{"compound": "SrMg2Ti2O7", "space_group": "Imm2", "method": "r2SCAN", "remark": "signs depend on the cell's orientation", "nonlinear optical coefficient d33 [pm/V]": -8.82, "nonlinear optical coefficient d31 [pm/V]": -8.81, "nonlinear optical coefficient d32 [pm/V]": -5.73}
{"compound": "SrCaTi4O10", "space_group": "P1, no. 1", "method": "MS-PBEl", "calculated band-gap energy [eV]": 3.41}
{"compound": "Ti3Sn", "space_group": "Pm-3m, no. 221", "system": "(001) plane strained biaxially by -0.8%", "method": "PBEsol", "lowest optical phonon frequency at Γ (imaginary shown as negative) [cm^-1]": 157.6}
{"compound": "BaAs2", "space_group": "P21/c, no. 14", "method": "HSE06", "calculated band-gap energy [eV]": 0.92}
{"compound": "Ga2Te5", "space_group": "C2/m", "method": "HSE06", "calculated band-gap energy [eV]": 0.81, "expt.": "Ga2Te5 (I4/m): smallest direct gap = 1.36 eV (film, optical absorption corrected for scattering)"}
{"compound": "Ti4NbRu", "space_group": "C2/m", "method": "r2SCAN", "magnitude of the Ru quadrupole coupling constant [MHz]": 56.3, "maximum ruthenium nuclear quadrupole resonance (NQR) frequency [MHz]": 16.0}
{"compound": "Cu2CdGeS2Se2", "space_group": "Fmm2, no. 42", "system": "(001) in-plane biaxial strain of -3.6%, no out-of-plane cell relaxation", "method": "HSE06", "calculated band-gap energy [eV]": 1.50}
{"compound": "Pt9Cu3B5", "space_group": "P-62m, no. 189", "method": "r2SCAN", "bulk modulus B [GPa]": 248}
{"compound": "Rb2PtI6", "space_group": "Fm-3m", "method": "r2SCAN+rVV10", "second-order elastic constant C11 [GPa]": 22.4, "second-order elastic constant C12 [GPa]": 13.0, "second-order elastic constant C44 [GPa]": 10.6}
{"compound": "CaC2-type barium peroxide", "method": "r2SCAN+U ΔSCF, scaled to measurement", "predicted lowest Ce³⁺ 4f → 5d excitation energy [eV]": 3.02}
{"compound": "SrFeRhO6", "space_group": "P312, no. 149", "method": "r2SCAN", "minimum magnon velocity v_min [km/s]": 5.5}
{"compound": "CuIn5Se4S4", "space_group": "P-42m, no. 111", "method": "r2SCAN+rVV10 and r2SCAN", "electron Fröhlich coupling constant": 0.465, "electron-polaron binding energy Eb [meV]": 10, "polaronic electron mass [mₑ]": 0.15, "hole Fröhlich coupling constant": 1.60, "polaronic binding energy of a hole [meV]": 36, "average ħω_LO [meV]": 22}
{"compound": "BaPr2PdO5", "space_group": "P4/mbm, no. 127", "system": "evaluated at temperature T = 600 K", "method": "r2SCAN", "cutoff frequency for 50% of the phonon heat transport [cm^-1]": 71, "cutoff frequency for 90% of the phonon heat transport [cm^-1]": 368}
{"compound": "orthorhombic silicon phosphide", "system": "substitutional carbon on the phosphorus site (CP), Wyckoff position 4a (0, 0.11, 0.35)", "method": "r2SCAN+rVV10 with HSE06 band edges", "zero-phonon energy for electron capture at a centre of charge 0 [eV]": 0.97, "reorganisation energy λ for electron capture by a centre of charge 0 [eV]": 0.13, "⟨ħω⟩ (e⁻ capture, initial q = 0) [meV]": 51, "lower limit of the Huang-Rhys parameter for electron capture at q = 0": 2.6, "classical ΔEb for nonradiative electron capture at charge 0 [eV]": 1.31, "vertical emission energy for radiative electron capture by the 0 state [eV]": 0.83}
{"compound": "Li4Ta3NbO12", "space_group": "R3, no. 146", "method": "r2SCAN shifted to the HSE06 gap", "direct absorption onset at α = 1 μm⁻¹ [eV]": 5.25, "calculated onset energy in excess of the band gap Eg [eV]": 0.05, "direct absorption onset at α = 10 μm⁻¹ [eV]": 5.52, "direct optical absorption coefficient α at λ = 589 nm [per μm]": 0.00, "maximum theoretical PV efficiency for a 0.5-micrometer-thick absorber (direct absorption only) [%]": 0.0}
{"compound": "CoN2O2I", "space_group": "Pnma, no. 62", "system": "substitutional carbon on the nitrogen site (CN) (site 1 of 2), 1 out of 16", "method": "r2SCAN+D3(BJ)", "unit cell dimension a [angstrom]": 10.34, "unit-cell edge length b [angstrom]": 3.861, "lattice parameter c [angstrom]": 12.52, "mean shortest interatomic distance from the doping site [angstrom]": 1.143, "relative change in volume per atom [%]": 0.920}